formula  symmetry  system  theory  remark  result  observed
Cs₄F₁₂Fe₂KLi  R3̄m  neutral Fe-site vacancy (V_{Fe}), Fe-rich  r²SCAN+U  ends as Li on Fe's site beside a vacancy of Li  ΔM_net 2 μ_B  -
Mg₈PdSn₂  Immm  -  r²SCAN  -  main component V_zz of the EFG tensor at Pd 2.96 ×10²¹ V/m²; (V_xx − V_yy)/V_zz at the Pd site 0.56; magnitude of the Pd quadrupole coupling constant 47.2 MHz; highest NQR transition frequency for Pd 13.4 MHz; main component V_zz of the EFG tensor at Sn 1.75 ×10²¹ V/m²; (V_xx − V_yy)/V_zz at the Sn site 0.88  -
AgIn₃P₂Se₂  P4̄m2  -  HSE06  -  calculated direct band gap 0.94 eV; bandgap calculated with spin–orbit coupling (SOC) 0.89 eV  -
PbZnSeTe  P3m1  -  PBEsol  without LO-TO splitting  highest-frequency Γ mode without LO–TO splitting 196 1/cm  -
F4̄3m SiGe (110) on F4̄3m InAs (110)  -  -  r²SCAN+rVV10 with HSE06 band edges  -  valence-band offset (SiGe minus InAs) 0.92 eV; conduction-band offset (SiGe minus InAs) 1.64 eV  -
ScInS2  R-3m  -  r²SCAN  -  V/N 22.7 Å3/atom  -
CaAl2O4  P21/c  -  r²SCAN+rVV10  -  heat of formation -3.35 eV/atom  formation enthalpy -2326.3 kJ/mol (298.15 K)
CoMnRhZn  F4̄3m  -  r²SCAN  -  maximum integrated spin magnetization within an atomic sphere 3.59 μ_B  -
Fe₃In  Pmmn  -  r²SCAN  -  heat of formation 0.13 eV/atom  -
monoclinic HfMo₂O₈  C2/c  antisite Mo on the Hf sublattice (Mo_{Hf})  r²SCAN with HSE06 band edges  further charges may be stable  unpaired-spin count for q = +2 0.00; unpaired-spin count for q = +1 1; unpaired-spin count for q = 0 2  -
Ag$_2$GeTeS$_2$  No. 44  holmium at the silver position  r²SCAN+rVV10 with HSE06 band edges  further charges may be stable; 4f levels left out  trap level E_t − E_v (+2/0) 0.78 eV; trap depth E_c − E_t (+2/0) 0.21 eV  -
Ba₂CsH₅I₂Na₂  I4/mmm  -  r²SCAN  -  shear modulus G 14 GPa; modulus of elasticity 35 GPa  -
C₄RhSc₃  C2/m  -  r²SCAN + SOC  The undoped crystal's own electrons and holes change the coefficient by 10 μV/K or more up to 10²¹ per cm³ at 300 K, up to 10²¹ at 600 K and up to 10²¹ at 900 K, and the second set's often at heavier doping and lower temperature too. Those values hang on the overlap, and on giving electrons and holes the same relaxation time. r2SCAN can close a real gap  electrical conductivity per relaxation time σ/τ of the undoped material in its most conductive direction at 300 K 120 ×10¹⁸ per Ω m s; electrical conductivity per relaxation time σ/τ of the undoped material in its most conductive direction at 600 K 130 ×10¹⁸ per Ω m s; electrical conductivity per relaxation time σ/τ of the undoped material in its most conductive direction at 900 K 140 ×10¹⁸ per Ω m s; undoped electrical conductivity over relaxation time along the second principal axis at 300 K 60 ×10¹⁸ per Ω m s; undoped electrical conductivity over relaxation time along the second principal axis at 600 K 72 ×10¹⁸ per Ω m s; undoped electrical conductivity over relaxation time along the second principal axis at 900 K 87 ×10¹⁸ per Ω m s  -
γ′-GaSe  R3̄m  -  r²SCAN+D3(BJ)  -  V/N 24.6 Å3/atom  GaSe (P63/mmc): volume 24.13 Å³/atom (diffraction)
Co₂Fe₂Ga₂IrNi  P4̄m2  -  r²SCAN  -  absolute value of the spin moment μ_S at the Fe site (SOC included) 3.18 μ_B; absolute value of the spin moment μ_S at the Co site (SOC included) 1.73 μ_B; absolute value of the spin moment μ_S at the Ni site (SOC included) 0.69 μ_B; absolute value of the spin moment μ_S at the Ir site (SOC included) 0.48 μ_B; total spin magnetization with SOC 10.59 μB per formula unit  -
Al₅In₃P₆Sb₂  Cm  neutral Cu in an interstitial position (Cuᵢ), 48-atom cell  r²SCAN+SOC  doubtful: a label or description may not fit the structure that was computed  average DOS within approximately ±0.4 eV of the Fermi level 0.065 states/eV per atom  -
I4₁md NbP (001)/Fm3̄m TiN (100) interface  -  -  r²SCAN+rVV10  -  shortest distance across the interface 2.35 angstrom  -
AcPd2F8  Immm  -  r²SCAN  -  Drude plasma energy ħΩ_p 2.49 eV; root mean square (RMS) electron velocity on the Fermi surface 4.49 ×10⁵ m/s; λ × ρ_0 38.2 ×10⁻¹⁶ Ω m²; lowest free-carrier plasma energy 0.33 eV; highest plasma frequency ω_p in any direction 4.28 eV; resistivity scaling figure of merit ρλ for the best axis 13.0 ×10⁻¹⁶ Ω m²  -
Cd₃Mg₂Se₃Te₃Zn  Cm  -  HSE06  -  V/N 30.2 Å3/atom  -
Lu12V8C19  R-3m  -  r²SCAN  -  heat of formation -0.56 eV/atom  -
melilite-type Be₂GeLa₂O₇  -  valence-band holes  r²SCAN + SOC  -  Seebeck coefficient at 600 K and a carrier concentration of 1e+18 cm⁻³ 700 uV/K; Seebeck coefficient at 600 K and a carrier concentration of 1e+19 cm⁻³ 502 uV/K; Seebeck coefficient at 600 K and a carrier concentration of 1e+20 cm⁻³ 306 uV/K; Seebeck coefficient at 600 K and a carrier concentration of 1e+21 cm⁻³ 124 uV/K  -
LiSrCeCl6  P-31c  -  r²SCAN+U shifted to the HSE06 gap  -  long-wavelength refractive index 1.62; electronic contribution to the dielectric constant 2.61; real part of the complex refractive index at 589 nm 1.63; birefringence in the long-wavelength limit 0.017; optical anisotropy Δn (589 nm) 0.018; Abbe number 60  -
CsH₆LiZn₂  C2/c  -  r²SCAN  -  shortest Zn–H bond length 1.57 angstrom; shortest Li–H bond length 1.82 angstrom; shortest Cs–H bond length 3.02 angstrom  -
Al₂GdNi  Cmcm  -  r²SCAN  -  heat of formation -0.64 eV/atom  -